compound	space group	case	expt.	functional	remark	result
MgGaRhO4	P4122, #91	-	-	r2SCAN	-	effective mass of electrons in the (001) plane 0.79 m0; electron effective mass m_e* along the c direction 19 m0
In2IrO5	P-1, #2	-	-	r2SCAN	-	total magnetic moment per atom 0.0 μB per atom
C5H6Cl3GeN	P21/c, #14	-	volume 14.31 Å³/atom (143 K, diffraction)	r2SCAN+rVV10	-	volume per atom 14 Å^3/atom
MgZn2SSe2	P3m1, #156	-	-	HSE06	-	theoretical bandgap energy 0.8 eV
AuTeI	P21/c	-	-	r2SCAN+rVV10	without LO-TO splitting	highest optical phonon frequency at Γ 184 cm⁻¹
Sr3CaGe2O8	Amm2	-	-	PBEsol	doubtful: it relaxed to a cell whose proportions differ from the given one's by over 8%	m_h* (harmonic average over directions) 1.284 m0; energy of mixing ΔE_mix (reference states: Ca2GeO4 and Sr2GeO4, both in space group I4/mmm) 7.962 meV per atom
Rb2NpZrO6	Fm-3m, #225	-	-	r2SCAN+U	-	average Rb Bader charge 0.84 e; average Np Bader charge 2.84 e; average Zr Bader charge 2.67 e; average O Bader charge -1.20 e
Ba3Mg2Zn	P4/mmm	-	-	r2SCAN	-	elastic stiffness constant C11 29.0 GPa; elastic stiffness constant C12 11.0 GPa; elastic stiffness constant C13 14.3 GPa; elastic stiffness constant C33 27.1 GPa; elastic stiffness constant C44 17.8 GPa; elastic stiffness constant C66 16.8 GPa
Zn5Se2Te3	R3m, #160	-	-	r2SCAN	-	m_h* (harmonic average over directions) 0.274 m0
Sr2Ni3IrGe4	P-4m2, #115	-	-	r2SCAN	-	(ρλ)_max (worst transport axis) 41.1 ×10⁻¹⁶ Ω m²; transport spin polarization 2 %
CmI2Cl	C2/m, #12	-	-	r2SCAN+rVV10	-	effective DOS N_v (T = 300 K) 5e+19 per cm³; spacing between the uppermost valence band and the next one of like spin 0.29 eV
anticotunnite Li2O	-	-	-	r2SCAN	-	Fröhlich coupling constant α for electrons 3.23; electron polaron binding energy E_p 272 meV; effective mass of the electron polaron 1.6 m0; mean LO phonon frequency ω_LO 81 meV
Cs3At2Br	P-3m1, #164	-	-	r2SCAN+rVV10	-	energy above the hull (EAH) 47 meV per atom; ρ_calc 4.50 g/cc; SOC-corrected formation energy -1.643 eV per atom
La4Bi2O9	P1, #1	holes	-	r2SCAN + spin-orbit coupling	-	Seebeck coefficient at 600 K and a carrier concentration of 1e+18 cm⁻³ 732 μV K⁻¹; Seebeck coefficient at 600 K and a carrier concentration of 1e+19 cm⁻³ 533 μV K⁻¹; Seebeck coefficient at 600 K and a carrier concentration of 1e+20 cm⁻³ 335 μV K⁻¹; Seebeck coefficient at 600 K and a carrier concentration of 1e+21 cm⁻³ 136 μV K⁻¹
Sr6ScAl(BO3)6	R-3, #148	point defect La_Sr	-	HSE06	further charges may be stable	charge-state transition level (-/+) referenced to the VBM 5.81 eV; charge-state transition level (-/+) under the CBM 1.08 eV; charge-state transition level (3-/-) referenced to the VBM 6.50 eV; charge-state transition level (3-/-) under the CBM 0.39 eV
C12H4F4I2O2	P-1	-	volume 14.75 Å³/atom (296 K, diffraction)	optPBE-vdW	doubtful: the cell isn't fully relaxed	volume per atom 14 Å^3/atom